First-principles data

SnCaO3 (010) (No. 62) by r2SCAN+rVV10 (remark: from the mean of two faces 1.5 eV apart; about 1.4 eV more on a face of like energy) => CBM depth below vacuum (semi-local functional) 2.69 eV, surface ionization potential (semilocal DFT) 6.00 eV [measured: SnCaO3 (Pnma): surface ionisation energy 8.305 eV (film, 12 nm, in situ UPS)]
Al(C4O4)(OH)·3H2O (No. 2) by r2SCAN+rVV10 => m* of holes at 9° from the c-axis 4.8 mₑ, effective mass of holes at 16° to the ac-plane normal 29 mₑ
Hf5P2Te4 (No. 166) by r2SCAN+rVV10 => E_exfol 22.8 meV/Å^2, E_exfoliation 26 meV atom⁻¹, exfoliation energy from a more stable stacking 23.1 meV/Å^2, density of states D(EF) of the free-standing layer 0.24 per eV per atom, work function of the layer 5.14 eV
C8H24Br2N4 (No. 14) by r2SCAN+rVV10 => mean atoms-in-molecules (AIM) basin volume for C 7.8 Å3, mean atoms-in-molecules (AIM) basin volume for H 5.4 Å3, mean atoms-in-molecules (AIM) basin volume for N 12.6 Å3, mean atoms-in-molecules (AIM) basin volume for Br 41.6 Å3
VPaO4F (No. 12) by r²SCAN => ⟨μ_spin(V)⟩ including induced moments 1 μB
Pt3Cu3Se8 (No. 166) by HSE06 => maximum absolute site-projected moment within Cu spheres 0.23 μB
ordered ZnSiSb0.5As1.5 (11-1) (No. 5), ZnAs-terminated, with SiAs beneath, from the bulk band edges by r²SCAN => CBM depth below vacuum 4.0 eV
TaGdBa2O6 (No. 225), 155Gd Mössbauer parameters by r²SCAN => Gd IS (vs. SmPd3 source) 0.43 mm/s, Gd quadrupole coupling constant 0.00 mm/s
Pt2Sr3Sb2I (No. 166) by r2SCAN+rVV10 => elastic shear modulus 24 GPa, elastic modulus (E) 62 GPa
Nb2O3 (No. 15) by r2SCAN + spin-orbit coupling (remark: The undoped crystal's own electrons and holes change the coefficient by 10 μV/K or more up to 10²¹ per cm³ at 300 K, up to 10²¹ at 600 K and up to 10²¹ at 900 K, and the second set's often at heavier doping and lower temperature too. Those values, of which some even have their sign reversed, hang on the overlap, and on giving electrons and holes the same relaxation time. r2SCAN can close a real gap. HSE06 gives these bands no gap) => σ/τ (no doping, third principal direction, T = 300 K) 36 ×10¹⁸ per Ω m s, σ/τ (no doping, third principal direction, T = 600 K) 35 ×10¹⁸ per Ω m s, σ/τ (no doping, third principal direction, T = 900 K) 34 ×10¹⁸ per Ω m s
BiZnBa2As (No. 36) by r2SCAN+rVV10 => reflectance at a wavelength of 450 nm 43 %, reflectance at a wavelength of 550 nm 42 %, reflectance at a wavelength of 633 nm 40 %, reflectance at a wavelength of 650 nm 40 %
InAl4S7 (Pmn21), at 300 K by r²SCAN => frequency at 50% cumulative lattice thermal conductivity for 100 nm grains 56 1/cm, frequency at 90% cumulative lattice thermal conductivity for 100 nm grains 184 1/cm
CaC2N2Se2 (No. 15), +1.2% uniaxial strain along [010] by r²SCAN => calculated direct gap Eg,dir 3.422 eV
Cu14MnGe (No. 38) by r²SCAN => mean atomic volume 12 Å³ per atom
α-MoNiO4, +2.4% biaxial strain in the (001) plane, other dimensions held by PBEsol+DMFT => largest screened d-shell local moment in the paramagnetic phase 1.865 μB, largest instantaneous d-shell magnetic moment 1.907 μB
Li2O2 (No. 189) by r²SCAN => basal-plane hole effective mass 3.4 mₑ, hole eff. mass (c direction) 1.4 mₑ
TaBa3NaS6 (No. 167) by r²SCAN => Eg (r2SCAN, no SOC) 1.65 eV
BaCo(PO4)2 (R-3) by r2SCAN+U => single-axis rms displacement u_rms (Ba, 298 K) 0.103 Å, single-axis rms displacement u_rms (Co, 298 K) 0.062 Å, single-axis rms displacement u_rms (P, 298 K) 0.066 Å, single-axis rms displacement u_rms (O, 298 K) 0.087 Å
K2AlF5·H2O (No. 63), antisite F on the O sublattice by HSE06 => ε(+1/-1) − Ev 4.99 eV, Ec − ε(+1/-1) 3.37 eV
InV3 (No. 223) by AM05 => electronic DOS in a window of about ±0.2 eV centered on the Fermi energy 1.948 states/eV per atom
Li4GeSe4 (No. 63) by HSE06 => calculated direct gap Eg^dir 2.53 eV, calculated band gap with SOC 2.31 eV
YZrSi (P4/nmm) by r²SCAN => mean interband ε″ (800–2500 nm) 24
YAuOSe (P4/nmm) by r²SCAN => EFG Vzz (Y) 8.35 ×10²¹ V/m², EFG asymmetry (Y) 0.00, EFG Vzz (O) 0.68 ×10²¹ V/m², EFG asymmetry (O) 0.00, absolute value of the nuclear quadrupole coupling constant of oxygen 0.423 MHz, highest nuclear quadrupole resonance frequency of oxygen 0.127 MHz
GaBr2I (No. 12), at 2 GPa by r2SCAN+D3(BJ) => maximum first-shell Ga–neighbour separation r_max 2.464 Å, volume strain εV -13.65 %
PuIn2CsI6 (No. 1) by r2SCAN+rVV10 => mean atomic volume 47 Å³ per atom
SnZnMg2Sr (No. 107) by r²SCAN => plasma energy 4.29 eV, RMS Fermi velocity 7.48 ×10⁵ m/s, ρλ 20.5 ×10⁻¹⁶ Ω m², minimum plasma frequency 4.27 eV, maximum plasma frequency 4.34 eV, ρλ along the most favorable axis 19.5 ×10⁻¹⁶ Ω m²
U2LiO6 (No. 34) by r2SCAN+U shifted to the HSE06 gap => refractive index extrapolated to infinite wavelength 2.12, high-frequency relative permittivity 4.47, index of refraction at 589 nm 2.19, zero-frequency electronic birefringence Δn(0) 0.074, 589 nm birefringence 0.080, Abbe number (νd) 20
YSeO4F (No. 12) by r²SCAN => single-crystal elastic constant C11 122 GPa, single-crystal elastic constant C12 27.5 GPa, single-crystal elastic constant C13 53.1 GPa, single-crystal elastic constant C22 183 GPa, single-crystal elastic constant C23 33.6 GPa, single-crystal elastic constant C33 149 GPa
GaAl4BP6 (P3m1) by r²SCAN => mean atomic volume 19 Å³ per atom
rhombohedral KLaTe2 (10-11)/cubic InAs (110) interface by r2SCAN+rVV10 with HSE06 band edges => valence band offset ΔEv (positive if lower in the substrate) -0.45 eV, conduction band offset ΔEc (positive if lower in the substrate) 1.22 eV
Bi7CoSc (No. 143) by r2SCAN+rVV10 => D_calc 9.35 g/cc, energy relative to competing phases 83 meV atom⁻¹, atomisation energy per atom 3.11 eV per atom, electronic density of states at the Fermi level N(EF) 0.30 per eV per atom
CdPbSTe (11-20) (No. 160), 8.4 Å film by r²SCAN => CBM depth below vacuum 3.6 eV